At the HSE06 level, Pt5Li (P4/mmm) shows a volume of 14 Å³/atom.
At the r2SCAN level, CsCu5Se3 (Pmma) shows a volume of 21 Å³/atom. Experiment gives it a volume of 20.49 Å³/atom (300 K, diffraction).
At the PBEsol level, CoCu4In7 (Cmm2) shows a volume of 18 Å³/atom.
According to SG4, AlGaSSe2 (P4_3) has a volume of 27 Å³/atom.
According to BLYP, SrNi2Zn3 (P6/mmm) has a volume of 18 Å³/atom.
According to r2SCAN, NaBaScMoO6 (F-43m) has a volume of 13 Å³/atom.
According to GFN1-xTB (tight binding), Pb3CaTe4 (Cmmm) has a volume of 29 Å³/atom.
According to r2SCAN, V2Sn (I4/mmm) (+1.5% isotropic strain within the (001) plane) has a volume of 16 Å³/atom.
At the r2SCAN level, MnCuPtAu (Pmmm) shows a volume of 15 Å³/atom.
According to HSE06+D3(BJ), 1T-palladium diselenide (P-3m1) (2 GPa) has a volume of 18 Å³/atom. Measurements on PdSe2 (Pbca) at ambient pressure find a volume of 21.20 Å³/atom (diffraction).
At the PBEsol level, Nb3Sc2Zn (P4/mmm) shows a volume of 18 Å³/atom.
According to LDA, In3GaAsP3 (R3m) has a volume of 24 Å³/atom.
According to r2SCAN+rVV10, EuUBr6 (C2/c) has a volume of 37 Å³/atom.
At the rev-vdW-DF2 level, Sn2WSe2 (P63/mmc) shows a volume of 25 Å³/atom.
According to PET-OMAD-S (machine-learned potential), GaAl6Sb4As3 (R3m) (-1.5% biaxial strain in the (0001) plane) has a volume of 26 Å³/atom.
According to PBEsol, Sn2Pt2S7Te (Cm) has a volume of 23 Å³/atom.